Computed values

trigonal Sr₃MgRu₂O₉ in #164 by r²SCAN => splitting between the top valence band and the next same-spin band 0.03 eV
hexagonal AlB₂ (aluminum diboride) in #191, (101̄1) face, 14.2 Å thick film by GGA-PBEsol => E_surf 1.73 J/m2
monoclinic CsAgSiAs₂ in #12, neutral Ag monovacancy, 30-atom supercell by MS0 (remark: doubtful: the moment doesn't fit the electron count, so bands are partly filled on this k-mesh) => net spin magnetic moment per cell 0.668 μB, highest spin magnetic moment among all atomic sites 0.112 μB
trigonal RbCdInCl₆ in #149, (112̄0) face, 13.3 Å thick film by N12 => computed energy gap 3.21 eV
CuAu6Sb in P4/mmm by r²SCAN => plasma energy ħω_p 5.93 eV, √⟨v_F²⟩ 8.56 ×10⁵ m/s, ρ0 × λ 12.6 ×10⁻¹⁶ Ω m², ħω_p,min 5.91 eV, highest plasma frequency ωp in any direction 5.95 eV, ρ0λ along the best axis 12.3 ×10⁻¹⁶ Ω m²
tetragonal LaMg₂Pd₉ in #123 by r²SCAN => optical dielectric constant (real part, 633 nm) 1.2, imaginary relative permittivity (2nk) at 633 nm 17
monoclinic Sc₄SbTe₄ in #12 by r²SCAN+rVV10 => r2SCAN+rVV10 work of adhesion to MgO(001) 0.40 J/m2, excess energy per unit area of the interface with MgO(001) (r²SCAN with rVV10 nonlocal correlation) 1.44 J/m2, wetting ratio Wad/2γ with MgO(001) (r²SCAN+rVV10) 0.35
hexagonal Zr₆InSn in #187 by r²SCAN => mean interband ε″ (800–2500 nm) 50
orthorhombic PtBiTe in #31 by PET-OMAD-S (machine-learned potential) => lowest q = 0 optical phonon frequency ν_opt (minus sign if imaginary) 45.62 cm⁻¹
monoclinic In₃AlSbAs₃ in #8 by PET-OMat-S (machine-learned potential) => ΘD (elastic) 241.4 K
tetragonal SrAu₂ZnGa in #119, (1 0 0) face, 10.7 Å thick film by GGA-PBEsol => vacuum work function 3.66 eV
cubic Mg₂GeO₄ (magnesium orthogermanate) in #227 by HSE => computed energy gap 5.28 eV [measured: Mg2GeO4 (spinel, Fd-3m): optical gap = 5.1 eV (film, spectroscopic ellipsometry)]
monoclinic Ti₂Pt₃Cu₂ in #12 by r²SCAN => unscreened Drude plasma energy 3.78 eV, lowest of the three principal unscreened plasma energies 3.37 eV, energy of the lowest-lying plasmon 12.30 eV, total solar absorptance of an opaque surface 44 %, T_vis of a 10 nm film 19 %, hyperbolic window width 0.00 eV
C18H20N8O2Pd in P-1 by HSE => computed energy gap 3.84 eV
tetragonal Sc₃RhIn₂ in #123 by r²SCAN => average volume per atom 20.4 Å³ per atom
RbWSbO6 in Ima2 by r²SCAN => energy above the hull (EAH) 0.0 meV/atom, cohesive energy Ec 5.23 eV/atom, crystal density 5.93 g cm⁻³, formation enthalpy with spin-orbit coupling -2.075 eV/atom
ScBO₃(101̄4) (R3̄c) contacted by Co(100) (Fm3̄m) by r²SCAN+rVV10 with HSE06 band edges (remark: this method failed a lab check: a barrier's change between two metals on one substrate) => Schottky barrier height for electrons 1.95 eV, Schottky barrier height for holes 4.37 eV
trigonal YTiAu₂Ge₂ in #156, lattice parameters set to YScAu₂Ge₂ values by GGA-PBEsol => magnetization M 0.17 μ_B/atom
monoclinic ScTa₅C₆ in #12 by r²SCAN => N_3d(EF) of Sc in states/(eV·Sc atom) 0.16, N_5d(EF) of Ta in states/(eV·Ta atom) 0.38, N_2p(EF) of C in states/(eV·C atom) 0.14
1L-GaGeTe/1L-InSe by r²SCAN+rVV10 => adhesion energy 12.08 meV/Å², separation between the two sheets 3.659 Å, interfacial dipole -0.123 eV
6H-perovskite Ba₃ZrIr₂O₉, at a temperature of 300 K by r²SCAN => grain-interior phonon thermal conductivity parallel to a at 100 nm grain size 3.1 W/m-K, grain-interior phonon thermal conductivity parallel to b at 100 nm grain size 3.1 W/m-K, lattice thermal conductivity along the c axis within a single 100 nm grain 3.4 W/m-K
orthorhombic ZnCrO(AsO₄) in #62 by r²SCAN+U => shortest As–O bond length 1.66 Å, shortest Zn–O bond length 1.88 Å, shortest Cr–O bond length 1.96 Å
tetragonal CrFe in #129 by r²SCAN => magnetization M 0.00 μ_B/atom [measured: Fe0.5Cr0.5 (alloy, Im-3m): saturation moment per atom = 0.93 μB (saturation magnetisation at 0 K)]
Cu2ZnSnS4 in Pmn21, Cu on Zn's site, in the growth that favours it most by r²SCAN with HSE06 band edges => formation energy (charge 0, Fermi level at VBM) 0.67 eV, formation energy (charge -1, Fermi level at VBM) 0.78 eV